Simulation summary

ScPd2Pt5 in I4/mmm by r2SCAN -> unscreened Drude ħω_p 4.39 eV, unscreened plasma energy (minimum over polarisation directions) 3.09 eV, localized surface plasmon resonance quality factor −ε1/ε2 at 633 nm 0.41, opaque-surface solar absorptance α_sol 30 %, T_lum (film thickness 10 nm) 15 %, hyperbolic bandwidth 0.00 eV
HgSb4S8 in C2/c by r²SCAN+D3 -> V/N 24.1 A^3/atom; vs experiment: volume = 24.06 Å³/atom (diffraction)
Gd2AlGe2 in C2/c by r2SCAN -> absorptive part of the interband relative permittivity at 3 eV 16, absorptive part of the interband relative permittivity at 5 eV 9.8
Sr0.2Ca1.8CuO3 in Immm, random alloy by r2SCAN -> V/N 12.6 A^3/atom
Rh(001) on ZrO2(101) (tetragonal zirconia structure) by r²SCAN+rVV10 (remark: this method failed a lab check: a work of adhesion's change between two substrates) -> ideal work of separation (W_sep) 1.65 J m-2, interfacial work of adhesion (bounded above by 2γ of the metal) 1.65 J m-2, contact angle θ 118 degrees
Zn3BeO4 in I-42m by r2SCAN -> mass per unit volume 5.40 g/cm3, energy relative to competing phases 39 meV atom⁻¹, E_coh per atom 4.35 eV atom⁻¹
Ta4AlC3 MAX phase by vdW-DF3-opt2 (remark: the same as without the splitting, since it is a metal in vdW-DF3-opt2) -> ω_max(Γ) with LO-TO splitting 681 cm-1
ZnGa2Se3S in P1 by r2SCAN (remark: signs depend on the cell's orientation) -> bare electronic contribution to r41 2.85 pm/V, bare electronic contribution to r52 2.85 pm/V, bare electronic contribution to r63 2.92 pm/V, bare electronic contribution to r51 -0.22 pm/V, bare electronic contribution to r43 0.25 pm/V, bare electronic contribution to r23 0.27 pm/V
hcp zinc in P63/mmc by vdW-DF-cx -> magnetic moment per atom 0.00 μB/atom
Ba2NiF6 in P-3m1 by r²SCAN+U -> E_hull 0.0 meV atom⁻¹, mass per unit volume 5.76 g/cm3
S4O15I2 in P1, Se-for-I substitution (SeI) (site 1 of 2), 16.7% Se substitution by rVV10 -> M_tot per cell 1 μ_B
Sc2HfNi4Ge4 in Immm by r2SCAN -> Bader volume averaged over Sc sites 10.4 Å^3, Bader volume averaged over Hf sites 14.6 Å^3, Bader volume averaged over Ni sites 13.4 Å^3, Bader volume averaged over Ge sites 18.4 Å^3
Ca2(C2O4)Cl2·2H2O in C2/m by r2SCAN -> electron effective mass along a 2.5 mₑ, me* along b 3.0 mₑ, conduction-band effective mass normal to the (001) plane 46 mₑ
NiRh2Zn3 in P-3m1 by r2SCAN -> absorptive part of the interband relative permittivity at 3 eV 10, absorptive part of the interband relative permittivity at 5 eV 7.1
FeRhNbO6 in P42nm by r²SCAN+U -> O 2p orbital occupancy per atom 4.9, band center ε_2p − E_VBM of occupied O states -3.75 eV
BaMgTe2 in Pnma by r²SCAN+rVV10 and r²SCAN -> electron Fröhlich parameter αe 1.92, conduction-band polaron binding energy 37 meV, electron polaron effective mass 0.60 mₑ, valence-band Fröhlich constant 2.93, hole polaron binding energy 58 meV, ⟨ħω_LO⟩ 19 meV
Fe2Co3Ni2, (100) surface slab, thickness t ≈ 8 Å (ordered-cell indices), Ru substitution at the outermost Fe sites by PBEsol -> density of electronic states g(E) within roughly 0.2 eV on either side of the Fermi level 1.127 states/eV per atom, spin polarization P close to the Fermi level -31.49 %, largest single-site spin moment (m_max) 2.655 μ_B
LaBrI2, Se-for-Br substitution (SeBr) in a sheet, on 1 of 8 sublattice sites by HSE06 -> conduction band minimum below the vacuum level 5.25 eV
MgSn2O3 in Pnma, p-type carriers by HSE06+SOC -> Seebeck coefficient at 300 K and a carrier concentration of 1e+18 cm⁻³ 496 μV/K, Seebeck coefficient at 300 K and a carrier concentration of 1e+19 cm⁻³ 299 μV/K, Seebeck coefficient at 300 K and a carrier concentration of 1e+20 cm⁻³ 115 μV/K
YCu2BiO2Se2 in Cmm2, at 10 GPa by r2SCAN -> theoretical VBM–CBM gap 1.69 eV
Tl2PdCr2S6 in C2/m by r2SCAN -> E(VB) − E(VB−1) in the spin channel of the valence-band maximum 0.15 eV
Ti3Pd4As4 in Pm by r2SCAN -> Pd–As nearest-neighbor distance 2.43 Å, Ti–As nearest-neighbor distance 2.54 Å
BaSrMgSi2O7 in P21, F-for-O substitution (FO), Wyckoff position 2a (0.24, 0.69, 0.13) by r²SCAN with HSE06 band edges -> no. of unpaired electrons for defect charge +1 0.00, no. of unpaired electrons for defect charge 0 1, no. of unpaired electrons for defect charge -1 0.00
In3P2As in Imm2 by PET-OMAD-S (machine-learned potential) -> θD^el 269.1 K